Simulation summary

Compound, Symmetry, Case, Method, Remark, Result, observed
Ba2IrO4, I41/acd, -, r²SCAN, -, energy above hull (E_hull) 12 meV per atom; atomisation energy per atom 5.35 eV/atom; density of states at the Fermi level 0.33 per eV per atom; band-structure Sommerfeld coefficient γ_band 5.39 mJ/(mol K²); density ρ 8.16 g/cm3; formation energy per atom including spin-orbit coupling -2.150 eV/atom, -
GaSiO3, P-31m, -, "r2SCAN, quasi-harmonic to first order, at constant pressure, with the electrons' part, if any", -, C_p(300 K) from r2SCAN 80.5 J/(mol K), -
Mg4B6O12S, I-43m, -, r²SCAN, -, heat capacity C_v at 50 K 21 J/(mol K); heat capacity C_v at 100 K 87 J/(mol K); heat capacity C_v at 200 K 216 J/(mol K); heat capacity C_v at 298 K 317 J/(mol K); heat capacity C_v at 600 K 474 J/(mol K); heat capacity C_v at 1000 K 531 J/(mol K), -
CoPtCu5, R3m, +2.4% (0001) biaxial strain, PBEsol+DMFT, -, electronic specific heat coefficient C_el/T 59.633 mJ/(mol K²), -
MnFe5Co6, Cmmm, -, PBEsol+DMFT, -, electronic specific heat coefficient C_el/T 145.7 mJ/(mol K²), -
LaCuTe2, P21/c, -, r2SCAN+rVV10, -, heat capacity C_v at 50 K 51.2 J/(mol K); heat capacity C_v at 100 K 82.0 J/(mol K); heat capacity C_v at 200 K 94.8 J/(mol K); heat capacity C_v at 298 K 97.6 J/(mol K); heat capacity C_v at 600 K 99.2 J/(mol K); heat capacity C_v at 1000 K 99.6 J/(mol K), -
Ni6BSn2, Fm-3m, "(111) surface, 13.0 Å film", PBEsol+DMFT, -, electronic specific heat coefficient C_el/T 18.549 mJ/(mol K²), -
TiTaFeCo, F-43m, "-3% biaxial strain in the (001) plane, other dimensions held", PBEsol+DMFT, -, electronic specific heat coefficient C_el/T 18.388 mJ/(mol K²), -
ScMoN2, R-3m, -, r²SCAN, -, energy above hull (E_hull) 64 meV per atom; atomisation energy per atom 6.11 eV/atom; density of states at the Fermi level 0.22 per eV per atom; band-structure Sommerfeld coefficient γ_band 2.04 mJ/(mol K²); density ρ 6.65 g/cm3, -
melt-quenched amorphous AsTe4, -, -, r2SCAN+rVV10, a learned potential made the glass, vibrational entropy at room temperature 6.00 k_B per atom; zero-point energy 17.9 meV per atom, -
"melt-quenched amorphous Te-Se-Ge-S (29 at.% Se, 16 at.% Ge and 13 at.% S, balance Te)", -, -, r2SCAN+rVV10, a learned potential made the glass, vibrational entropy at room temperature 5.26 k_B per atom; zero-point energy 25.5 meV per atom, -
CoTi2S4, C2/m, "(0 1 0)-oriented surface, 6.6 Å thick film", PBEsol+DMFT, -, electronic specific heat coefficient C_el/T 11.711 mJ/(mol K²), -
Ca5Mg3, Cmmm, -, r²SCAN, -, energy above hull (E_hull) 48 meV per atom; atomisation energy per atom 1.97 eV/atom; density of states at the Fermi level 0.92 per eV per atom; band-structure Sommerfeld coefficient γ_band 17.36 mJ/(mol K²); density ρ 1.66 g/cm3, -
ZrTa2, Fd-3m, -, r²SCAN, -, energy above hull (E_hull) 97 meV per atom; atomisation energy per atom 7.11 eV/atom; density of states at the Fermi level 1.88 per eV per atom; band-structure Sommerfeld coefficient γ_band 13.29 mJ/(mol K²); density ρ 12.39 g/cm3; formation energy per atom including spin-orbit coupling 0.083 eV/atom, -
diamond cubic Si, -, -, r²SCAN, -, mean atomic volume V_at (T = 300 K) 20.29 Å3/atom; mass density at room temperature 2.30 g/cm3; B_static 97 GPa; bulk modulus at 0 K 95 GPa; bulk modulus at room temperature 95 GPa; heat capacity C_p at room temperature 19.8 J/(mol K), "volume = 20.02 Å³/atom (300 K, diffraction), density = 2.33 g/cm³ (bulk), bulk modulus = 99 GPa (diamond), heat capacity = 20 J/(mol K) (cubic, single crystal)"
LaIr2Sb2, P4/nmm, -, r²SCAN, -, energy above hull (E_hull) 21 meV per atom; atomisation energy per atom 5.41 eV/atom; density of states at the Fermi level 0.58 per eV per atom; band-structure Sommerfeld coefficient γ_band 6.80 mJ/(mol K²); density ρ 11.62 g/cm3; formation energy per atom including spin-orbit coupling -0.732 eV/atom, -
HfZrCS, P-3m1, -, r²SCAN, -, energy above hull (E_hull) 1 meV per atom; atomisation energy per atom 7.18 eV/atom; density of states at the Fermi level 0.16 per eV per atom; band-structure Sommerfeld coefficient γ_band 1.52 mJ/(mol K²); density ρ 8.58 g/cm3; formation energy per atom including spin-orbit coupling -1.519 eV/atom, -
Nb2CrFe3, P63/mmc, -1.2% uniaxial strain parallel to [0001], PBEsol+DMFT, -, electronic specific heat coefficient C_el/T 37.332 mJ/(mol K²), -
Ta4NiCo, I422, +0.5% uniaxial strain parallel to [001], PBEsol+DMFT, -, electronic specific heat coefficient C_el/T 14.796 mJ/(mol K²), -
NaBrO2·3H2O, P-1, -, r2SCAN+rVV10, -, heat capacity C_v at 50 K 46 J/(mol K); heat capacity C_v at 100 K 94 J/(mol K); heat capacity C_v at 200 K 148 J/(mol K); heat capacity C_v at 298 K 183 J/(mol K); heat capacity C_v at 600 K 235 J/(mol K); heat capacity C_v at 1000 K 265 J/(mol K), -
Cs2O2, Immm, -, r2SCAN+rVV10, -, S_vib at 50 K 29.6 J/(mol K); S_vib at 100 K 67.2 J/(mol K); S_vib at 200 K 120.0 J/(mol K); S_vib at 298 K 154.8 J/(mol K); S_vib at 600 K 220.4 J/(mol K); S_vib at 1000 K 270.0 J/(mol K), standard entropy = 144.34 J/(mol K) (298.15 K)
Mn3Ni2, P4/mmm, -, r²SCAN, -, S_vib at 50 K 7.0 J/(mol K); S_vib at 100 K 36.5 J/(mol K); S_vib at 200 K 98.0 J/(mol K); S_vib at 298 K 142.0 J/(mol K); S_vib at 600 K 225.5 J/(mol K); S_vib at 1000 K 288.5 J/(mol K), -
Ti2PdCuGa2, P-6m2, -, r²SCAN, -, energy above hull (E_hull) 16 meV per atom; atomisation energy per atom 4.35 eV/atom; density of states at the Fermi level 0.41 per eV per atom; band-structure Sommerfeld coefficient γ_band 5.82 mJ/(mol K²); density ρ 7.51 g/cm3, -
Pd5Cu2Sn, I4/mmm, -, r²SCAN, -, energy above hull (E_hull) 67 meV per atom; atomisation energy per atom 4.19 eV/atom; density of states at the Fermi level 0.39 per eV per atom; band-structure Sommerfeld coefficient γ_band 7.28 mJ/(mol K²); density ρ 10.88 g/cm3; formation energy per atom including spin-orbit coupling -0.241 eV/atom, -
Zr4InN2, Cmcm, -, r²SCAN, -, energy above hull (E_hull) 87 meV per atom; atomisation energy per atom 6.19 eV/atom; density of states at the Fermi level 0.36 per eV per atom; band-structure Sommerfeld coefficient γ_band 5.88 mJ/(mol K²); density ρ 7.27 g/cm3, -
CuAl2-type FeGe2, -, "[001] axis strained by -2.4%, remaining dimensions unchanged", PBEsol+DMFT, -, electronic specific heat coefficient C_el/T 31.83 mJ/(mol K²), -
ZrNbSe2Te2, P3m1, -, PBEsol+DMFT, -, electronic specific heat coefficient C_el/T 11.856 mJ/(mol K²), -
SrHfO3, Pnma, -, "a learned potential, quasi-harmonic to first order, at constant pressure, on a structure that the potential relaxed and DFT didn't", -, heat capacity at constant pressure at 300 K by a learned potential 103.0 J/(mol K), heat capacity = 103.9 J/(mol K) (300 K)
Gd3FeIn, Pm-3m, -, PBEsol+DMFT, -, electronic specific heat coefficient C_el/T 16.135 mJ/(mol K²), -
Ba2RuRhSi2, P-4m2, -, PBEsol+DMFT, -, electronic specific heat coefficient C_el/T 9.456 mJ/(mol K²), -
Pd5PtCu6, Cmmm, -, r²SCAN, -, energy above hull (E_hull) 5 meV per atom; atomisation energy per atom 4.26 eV/atom; density of states at the Fermi level 0.67 per eV per atom; band-structure Sommerfeld coefficient γ_band 19.0 mJ/(mol K²); density ρ 11.57 g/cm3; formation energy per atom including spin-orbit coupling -0.126 eV/atom, -
YMgGa, P-62m, -, r²SCAN, -, energy above hull (E_hull) 0.0 meV per atom; atomisation energy per atom 3.47 eV/atom; density of states at the Fermi level 0.11 per eV per atom; band-structure Sommerfeld coefficient γ_band 0.75 mJ/(mol K²); density ρ 4.50 g/cm3, -